First-principles data

We ran r2SCAN+rVV10 on the silver tin gallium fluoride AgSnGaF6 (P3, No. 143) and found that its a-axis lattice constant is 5.561 Å, its c is 4.356 Å, its crystallographic density D_x is 5.840 g/cm³, its mean nearest-neighbour distance is 2.025 Å, its shortest Sn–neighbor distance in the first coordination shell is 2.390 Å and its d_max from Sn to its first coordination shell is 2.467 Å.

We ran r2SCAN+SOC on electrons in Cu2ZnSnSe3S (Cm) (remark: The undoped crystal's own electrons and holes change the coefficient by 10 μV/K or more up to 10¹⁸ per cm³ at 300 K, up to 10¹⁹ at 600 K and up to 10¹⁹ at 900 K, and the second set's often at heavier doping and lower temperature too. Those values hang on the gap, and on giving electrons and holes the same relaxation time. r2SCAN usually makes a gap too narrow. HSE06 gives these bands a gap of 0.68 eV) and found that its Seebeck coefficient at 300 K and a carrier concentration of 1e+18 cm⁻³ is -95 uV/K, its Seebeck coefficient at 300 K and a carrier concentration of 1e+19 cm⁻³ is -63 uV/K and its Seebeck coefficient at 300 K and a carrier concentration of 1e+20 cm⁻³ is -62 uV/K.

When Pd8InSb2 (Cm) is calculated with r2SCAN, the cell volume per atom is 17.0 Å³ per atom.

We ran HSE06+SOC on holes in MgGa2GeN4 (I-42m, No. 121) and found that its Seebeck coefficient at 300 K and a carrier concentration of 1e+18 cm⁻³ is 620 uV/K, its Seebeck coefficient at 300 K and a carrier concentration of 1e+19 cm⁻³ is 424 uV/K, its Seebeck coefficient at 300 K and a carrier concentration of 1e+20 cm⁻³ is 244 uV/K and its Seebeck coefficient at 300 K and a carrier concentration of 1e+21 cm⁻³ is 100 uV/K.

When the bismuth zinc oxide Bi2ZnO4 (C2/m, No. 12) is calculated with r2SCAN, the bulk modulus K is 60 GPa.

Experiment gives Ti3Ga (P63/mmc) a volume of 16.54 Å³/atom (diffraction). When intermetallic Ti3Ga (I4/mmm, No. 139) is calculated with PBEsol, the cell volume per atom is 15.8 Å³ per atom.

We ran r2SCAN on the barium ruthenium osmium oxide Ba2RuOsO6 (R-3m, No. 166) and found that its Os–O nearest-neighbor distance is 1.95 Å, its Ru–O nearest-neighbor distance is 2.05 Å and its Ba–O nearest-neighbor distance is 2.85 Å.

We ran r2SCAN on LaNiCu4 (P-6m2) and found that its high-energy cut-off of the phonon spectrum is 33 meV.